DFT results

* AuSnY (P6₃mc, #186): DFT (r2SCAN) reflectance (λ = 450 nm) 56 %, reflectance (λ = 550 nm) 57 %, reflectance (λ = 633 nm) 56 %, reflectance (λ = 650 nm) 55 %
* MgRh₂Zn₂ (P4/mbm, #127): DFT (r2SCAN) zz component of the Mg electric-field-gradient tensor in its principal axis system 0.98 ×10²¹ V/m², Mg-site field-gradient asymmetry parameter 0.00, absolute value of the nuclear quadrupole coupling constant of magnesium 4.73 MHz, frequency of the uppermost Mg NQR line 1.42 MHz, zz component of the Rh electric-field-gradient tensor in its principal axis system -5.94 ×10²¹ V/m², Rh-site field-gradient asymmetry parameter 0.22
* BaIn₂Se₄ (Fddd, #70), V_In center, site 32h at 0.09 0.3 0.25, in the growth that favours it most: r2SCAN+rVV10 with HSE06 band edges ΔEf(q = +2) with the Fermi energy at the VBM 0.84 eV, ΔEf(q = +1) with the Fermi energy at the VBM 1.06 eV, ΔEf(q = 0) with the Fermi energy at the VBM 2.56 eV, ΔEf(q = -1) with the Fermi energy at the VBM 3.50 eV, ΔEf(q = -2) with the Fermi energy at the VBM 5.00 eV, ΔEf(q = -3) with the Fermi energy at the VBM 7.02 eV
* CdGa₄Sb₄Se (R3m, #160), V_Ga center, site 3a at 0 0 0.4, in the growth that favours it most: r2SCAN+rVV10 with HSE06 band edges (remark: further charges may be stable) formation energy (EF = Eg/2) 1.15 eV
* BeHg₂Te₃ (Cmc2₁, #36): r2SCAN with spin–orbit coupling (remark: The undoped crystal's own electrons and holes change the coefficient by 10 μV/K or more up to 10¹⁸ per cm³ at 900 K, and the second set's often at heavier doping and lower temperature too. Those values hang on the gap, and on giving electrons and holes the same relaxation time. r2SCAN usually makes a gap too narrow. HSE06 gives these bands a gap of 0.93 eV) intrinsic σ/τ along c at 300 K 6.7e-06 ×10¹⁸ per Ω m s, intrinsic σ/τ along c at 600 K 0.0061 ×10¹⁸ per Ω m s, intrinsic σ/τ along c at 900 K 0.069 ×10¹⁸ per Ω m s
* Ag₈Au₂Zn (C2/m, #12): DFT (r2SCAN) absorptive part of the interband relative permittivity at 0.5 eV 98, absorptive part of the interband relative permittivity at 0.75 eV 28, absorptive part of the interband relative permittivity at 1 eV 11, absorptive part of the interband relative permittivity at 1.25 eV 5.5, absorptive part of the interband relative permittivity at 1.5 eV 3.3, absorptive part of the interband relative permittivity at 2 eV 1.5
* a-SiLaAlOx (Si:La:Al = 67:26:7): r2SCAN+rVV10 (remark: a learned potential made the glass) gravimetric density 3.523 g/cm^3, Young's modulus 64.120 GPa, mean number of nearest neighbours around a cation 4.708, bond length (mean) 1.963 Å, formation energy -3.198 eV per atom
* 27R-silicon carbide, +1% uniaxial strain along [0001]: DFT (PBEsol) V/N 10.4 Å³ per atom; vs experiment: unstrained SiC (27-layer polytype, R3m): volume = 10.34 Å³/atom (diffraction)